{"formula": "CaAgAs", "sg": "P-62m", "xc": "SevenNet-l3i5 (machine-learned potential)", "elastic Debye temperature [K]": 261.6, "observed": "Debye temperature = 278 K (single crystal, calorimetric, low-temperature Cp/T fit with T^3 and T^5 terms)"}
{"formula": "PtNiCu2", "sg": "I-4m2", "xc": "EAM (force field)", "elastic Debye temperature [K]": 310.0}
{"formula": "Ca2CoNiIn4", "sg": "Amm2", "xc": "GGA-PBEsol", "elastic Debye temperature [K]": 270.8}
{"formula": "BaSr3Ag4In4", "sg": "Pm", "xc": "GGA-PBEsol", "elastic Debye temperature [K]": 165.2}
{"formula": "Ga4NP2Sb", "sg": "P-4m2", "xc": "GGA-PBEsol", "elastic Debye temperature [K]": 339.5}
{"formula": "LaIn2BiTe2S2", "sg": "P2/m", "xc": "PET-OMat-S (machine-learned potential)", "elastic Debye temperature [K]": 173.1}
{"formula": "InB4Sb5", "sg": "Imm2", "xc": "PET-OMAD-S (machine-learned potential)", "elastic Debye temperature [K]": 349.5}
{"formula": "HfPtO4", "sg": "I41md", "xc": "GGA-PBEsol", "elastic Debye temperature [K]": 414.1}
{"formula": "Zr2ZnAl", "sg": "P4/mmm", "xc": "GGA-PBEsol", "elastic Debye temperature [K]": 343.6}
{"formula": "Ti8MnWCo2", "sg": "C2/m", "xc": "MACE-MPA-0 (machine-learned potential)", "elastic Debye temperature [K]": 357.8}
{"formula": "MnAlB", "sg": "C2/m", "xc": "HSE", "elastic Debye temperature [K]": 819.4}
{"formula": "Na2LiRhH6", "sg": "P-3m1", "xc": "DFT-LDA", "elastic Debye temperature [K]": 367.3}
{"formula": "KBeSb", "sg": "P-6m2", "xc": "GGA-PBEsol", "elastic Debye temperature [K]": 287.5}
{"formula": "InGa3P2Sb2", "sg": "Pm", "xc": "HSEsol", "elastic Debye temperature [K]": 304.8}
{"formula": "Mn4VPtC2", "sg": "Immm", "xc": "GGA-PBEsol", "elastic Debye temperature [K]": 627.1}
{"formula": "V5Ru", "sg": "Cmmm", "xc": "GGA-PBEsol", "elastic Debye temperature [K]": 442.1}
{"formula": "In6Al2P5As3", "sg": "Cm", "xc": "PET-OMat-S (machine-learned potential)", "elastic Debye temperature [K]": 298.4}
{"formula": "ZnCd3Te4", "sg": "R3m", "xc": "GGA-PBEsol", "elastic Debye temperature [K]": 171.5}
{"formula": "ordered Hg0.5Mg0.5S", "sg": "R3m", "xc": "AM05", "elastic Debye temperature [K]": 213.0}
{"formula": "Yb2Pd3Ir", "sg": "R-3m", "xc": "SevenNet-l3i5 (machine-learned potential)", "elastic Debye temperature [K]": 223.9}
{"formula": "Ba3ZnAlSn2", "sg": "Imm2", "xc": "r²SCAN", "elastic Debye temperature [K]": 195.6}
{"formula": "ordered BeCd0.5Zn1.5Se3", "sg": "P3m1", "xc": "GGA-PBEsol", "elastic Debye temperature [K]": 283.6}
{"formula": "V4CrMo", "sg": "Cmmm", "xc": "r²SCAN", "elastic Debye temperature [K]": 390.5}
{"formula": "CaSiOSe2", "sg": "P212121", "xc": "r²SCAN", "elastic Debye temperature [K]": 305.9}
{"formula": "ordered Mg0.5Zn0.5La", "sg": "Fm-3m", "xc": "GGA-PBEsol", "elastic Debye temperature [K]": 224.3}
{"formula": "ZnInGaSe3Te", "sg": "P1", "xc": "GGA-PBEsol", "elastic Debye temperature [K]": 211.8}
{"formula": "Mo2GeSi3", "sg": "P4mm", "xc": "GGA-PBEsol", "elastic Debye temperature [K]": 693.1}
{"formula": "MoCu2", "sg": "I4/mmm", "xc": "HSEsol", "elastic Debye temperature [K]": 384.6}
{"formula": "Sr3Ca5N4Se", "sg": "Cm", "xc": "PET-OMat-S (machine-learned potential)", "elastic Debye temperature [K]": 272.3}
{"formula": "Cd2HgSe2S", "sg": "Cm", "xc": "Stillinger-Weber (force field)", "elastic Debye temperature [K]": 237.5}
{"formula": "LiAgTaNbO6", "sg": "R3", "xc": "MACE-MPA-0+D3(BJ) (machine-learned potential)", "elastic Debye temperature [K]": 432.6}
{"formula": "ScMo5", "sg": "C2/m", "xc": "GGA-PBEsol", "elastic Debye temperature [K]": 429.5}